Q: What does r²SCAN give for Sr3BN3 (P4/mmm)?
A: The elastic tensor component C11 is 138 GPa, the elastic tensor component C12 is 36.8 GPa, the elastic tensor component C13 is 41.3 GPa, the elastic tensor component C33 is 135 GPa, the elastic tensor component C44 is 4.7 GPa and the elastic tensor component C66 is 51.8 GPa.

In the lab, TiZnLa2O6 (P21/c) shows a volume of 12.33 Å³/atom (diffraction).
Q: What does first-order quasi-harmonic phonons in HSE06 (with r2SCAN's k-mesh correction) give for double perovskite TiZnLa2O6?
A: The quasi-harmonic atomic volume at 300 K (HSE06) is 12.48 Å³/atom and the proportion of the positive thermal expansion contribution cancelled by negative-Grüneisen phonons at 300 K in HSE06 is 0.00 %.

Task: estimate the r²SCAN result for CsKMgBr2Cl2 (Pmc21).
Answer: density 3.21 g/cm³, E_compound − E_competing phases 63 meV per atom and E_coh 3.26 eV/atom

Task: estimate the r2SCAN+rVV10 result for C12H8Cl2N2O5 (P-1).
Answer: density of states effective mass for electrons 18 m_e, Nc at 300 K 1.9e+21 cm⁻³, E_CB2 − E_CB1 0.16 eV, valence-band hole effective mass 3.7 m_e, hole DOS effective mass 6.1 m_e and effective valence band density of states (300 K) 3.8e+20 cm⁻³

Task: estimate the HSE result for RuMoV2 (Fm-3m).
Answer: lowest zone-center optical phonon frequency (negative if imaginary) 194.2 cm^-1

Task: estimate the rev-vdW-DF2 result for β-MoB (Cmcm) ((100)-plane biaxial strain: +3.6%).
Answer: lowest zone-center optical phonon frequency (negative if imaginary) 174.7 cm^-1

Task: estimate the LDA result for InSc2YN4 (P4mm) (remark: doubtful: it includes the strain energy of another functional's geometry).
Answer: enthalpy of formation -1.62 eV/atom

Task: estimate the r²SCAN result for IrPm6O12 (R-3).
Answer: conduction-band effective mass 28.00 m_e

Task: estimate the r²SCAN result for La3Ni6Rh2Pt (R-3m).
Answer: NN Ni–Rh separation 2.52 Å, NN Ni–Pt separation 2.67 Å, NN La–Ni separation 2.92 Å and NN La–Rh separation 2.95 Å

Q: What does r²SCAN give for Ta3Mg5N8 (R-3m)?
A: The unscreened Drude ħω_p is 3.33 eV, the minimum unscreened plasma energy over polarizations is 2.70 eV, the lowest-energy plasmon is 1.27 eV, the photon-energy span of the clear window above the plasmon is 0.25 eV, the solar-weighted absorptance of an optically thick sample is 69 % and the T_vis of a 10 nm film is 78 %.

Q: What does r2SCAN+rVV10 give for Bi2InLiK2 (Ibam)?
A: The enthalpy of formation is -0.55 eV/atom.

Q: What does r²SCAN give for Sc2HfFe9 (R-3m)?
A: The modulus of rigidity is 75.1 GPa, the E-modulus is 190 GPa, the Poisson ratio is 0.27, the density is 7.57 g/cm³, the incompressibility K is 135 GPa and the universal elastic anisotropy (AU) is 0.10.

Q: What does r2SCAN+U give for CeCr(PO4)2 (P-3)?
A: The hull distance is 31 meV per atom and the density is 4.47 g/cm³.

Task: estimate the r2SCAN+rVV10 result for Fm-3m Au(111) deposited on Pnma GdGaO3(100).
Answer: shortest film–substrate distance 2.34 Å and interface dipole potential 0.706 eV

Q: What does r²SCAN give for GeNbSe (P4/nmm)?
A: The magnetization M is 0.00 μ_B/atom.

Q: What does r²SCAN give for Bi2NiMg4 (I4/mcm)?
A: The DOS at the Fermi level is 0.44 per eV per atom.